Computed values

When the 2D heterostructure WTeSe/ZrS2 is calculated with r²SCAN+rVV10, the binding energy between the layers is 15.91 meV/Å², the vertical distance between the layers is 3.364 Å and the interfacial dipole is -0.146 eV.

Experimentally, CuFeO2 (R-3m) has a saturation moment per atom of 1.25 μB (delafossite, rhombohedral, powder, in a saturating field, 8 K, pulsed-field magnetization). We ran DFT-HSE06 on delafossite copper(I) ferrite [R-3m] and found that its total magnetic moment per atom is 1.25 Bohr magnetons per atom.